DFT results

| crystal | symmetry | case | method | remark | result | expt. |
|---|---|---|---|---|---|---|
| C15 CaAl2 | Fd-3m | - | HSE06 | - | shear modulus of a randomly oriented polycrystal 43.0 GPa; tensile modulus (isotropic) 103 GPa; ν_iso 0.203; single-crystal elastic constant C11 118 GPa; single-crystal elastic constant C12 28.4 GPa; single-crystal elastic constant C13 28.4 GPa | Young's modulus = 85.5 GPa (nanoindentation), C11 = 97 GPa |
| Nb3In | Cmcm | - | r²SCAN | - | Nb 4d PDOS at EF (states/eV/Nb atom) 0.63; In 5s PDOS at EF (states/eV/In atom) 0.019; In 5p PDOS at EF (states/eV/In atom) 0.22 | - |
| EuTiV2O8 | C2, No. 5 | - | r²SCAN | - | 3d orbital population per V atom (occupied states) 2.9; band center ε_3d − EF of occupied V states -6.06 eV; 2p orbital population per O atom (occupied states) 4.8; band center ε_2p − EF of occupied O states -5.15 eV | - |
| RhP3O9 | P-1, No. 2 | - | r²SCAN | - | elastic modulus c45 1.0 GPa; elastic modulus c46 -2.1 GPa; elastic modulus c56 -8.6 GPa | - |
| Gd3IrTe2 | P2_1/m, No. 11 | - | r²SCAN+rVV10 | - | calculated density 9.20 g/cm^3; energy of cohesion 5.57 eV/atom; density of states at the Fermi energy 0.382 per eV per atom | - |
| MnCu4ZnGaSn | P4/mmm, No. 123 | - | LDA | - | magnetic moment per atom 0.43 μB/atom | - |
| KNaSmTaO5 | P4/nmm, No. 129 | potassium vacancy, defect formation energy minimized over growth conditions | r²SCAN with HSE06 band edges | further charges may be stable | formation energy in the 0 charge state with the Fermi level at the valence band maximum 1.46 eV; formation energy in the -1 charge state with the Fermi level at the valence band maximum 2.59 eV | - |
| (110)-oriented Sc5Ir4Si10 surface | P4/mbm, No. 127 | a half-occupied layer of Sc termination above 2 Si | r²SCAN | - | half the trace of the surface stress tensor (tensile positive) 1.8 N/m | - |
| EuLu2Se4 | Pnma, No. 62 | - | r²SCAN+rVV10 | - | 4p orbital population per Se atom (occupied states) 4.7; occupied Se 4p band center relative to the valence band maximum -3.64 eV | - |
| SrPdGa3 | Cmcm | - | r²SCAN | metallic, and in good metals electrons carry most of the heat | electronic thermal conductivity from the Wiedemann–Franz law at room temperature 33 W/(m·K); bulk/shear modulus ratio 1.82; vl 4.42 km/s; transverse speed of sound 2.49 km/s; average speed of sound 2.77 km/s; Debye temperature θD 303 K; minimal lattice thermal conductivity (k_min) 0.71 W/(m·K) | - |
| Ta2NiSe7 | C2/m, No. 12 | - | r²SCAN+rVV10 | - | Ni 3d PDOS at EF (states/eV/Ni atom) 0.083; Ta 5d PDOS at EF (states/eV/Ta atom) 0.22; Se 4p PDOS at EF (states/eV/Se atom) 0.084 | - |
| CoPdPt2N | P4/mmm, No. 123 | constrained to the CoPdNi2N lattice | OFR2 | - | average DOS within approximately ±0.2 eV of the Fermi level 0.938 states/eV per atom; spin polarization near the Fermi level -35.31 %; largest single-site spin moment (m_max) 1.347 μ_B | - |